Computed values

Crystal & Symmetry & System & Method & Remark & net magnetization [Bohr magnetons per atom] & measured \\
\hline
TmZr3 & Pm-3m & - & DFT (r2SCAN) & 4f moments left out & 0.00 & - \\
MnO(OH) & Pnma & - & r2SCAN+U & - & 0.00 & - \\
SrW2O6 & C2/m & - & hybrid DFT (HSE06) & - & 0.00 & - \\
Ba2FeO5 & I4mm & spins parallel & SOGGA & - & 0.25 & - \\
Sr2OsBiO6 & R-3 & - & hybrid DFT (HSE06) & - & 0.30 & - \\
Li2Tl2USe4 & C2/m & - & r2SCAN+rVV10 & - & 0.22 & - \\
Ba3FeIr2O9 & P63/mmc & - & r2SCAN+U & - & 0.53 & - \\
TlCuO & I4/mmm & - & r2SCAN+U & - & 0.00 & - \\
La$_4$Sb$_2$Te & I$\bar{4}$2d & - & r2SCAN+rVV10 & - & 0.00 & - \\
Co$_2$PtMn & Pmmm & - & DFT (LDA) & not the ground state; doubtful: the cells may be in different spin or electronic states, so their differences needn't come from the stated change & 0.14 & - \\
Rb2MnCl6 & Fm-3m & - & DFT (r2SCAN) & - & 0.00 & - \\
MnPd$_7$ & Fm$\bar{3}$m & - & DFT (r2SCAN) & - & 0.80 & - \\
KCoFe(PO$_4$)$_2$ & P2$_1$/c & - & r2SCAN+U & - & 0.15 & - \\
Fe$_5$Al$_2$ (0001) surface & R$\bar{3}$m & 11.6 Å film & DFT (r2SCAN) & - & 1.71 & - \\
HfTaFe$_4$ & P$\bar{3}$m1 & - & DFT (r2SCAN) & - & 1.32 & - \\
VRh$_2$Zn & Pmmm & - & DFT (r2SCAN) & - & 0.00 & - \\
Fe$_3$Ge & Fm$\bar{3}$m & -2.4% uniaxial strain along [111] & BEEF-vdW & - & 1.44 & unstrained Fe3Ge (Fm-3m): saturation moment per atom = 1.323 μB (saturation magnetisation) \\
UAgSi & P6$_3$/mmc & - & hybrid DFT (HSE06) & - & 0.94 & - \\
Ba$_2$Co$_2$AlF$_{11}$ & P3$_2$ & - & r2SCAN+U & the magnetic order is undecided & 0.00 & - \\
Mn$_3$Be$_3$C & Fd$\bar{3}$m & - & DFT (r2SCAN) & - & 0.66 & - \\
Na$_3$ScCr$_2$O$_6$ & C2/m & - & r2SCAN+U & - & 0.00 & - \\
La$_2$Ni$_{17}$ & R$\bar{3}$m & - & DFT-PBEsol & - & 0.35 & - \\
AgFeF$_5$ & C2/c & - & r2SCAN+U & - & 0.57 & - \\
Y$_4$NiGe$_8$ & Pmm2 & - & DFT (r2SCAN) & - & 0.00 & - \\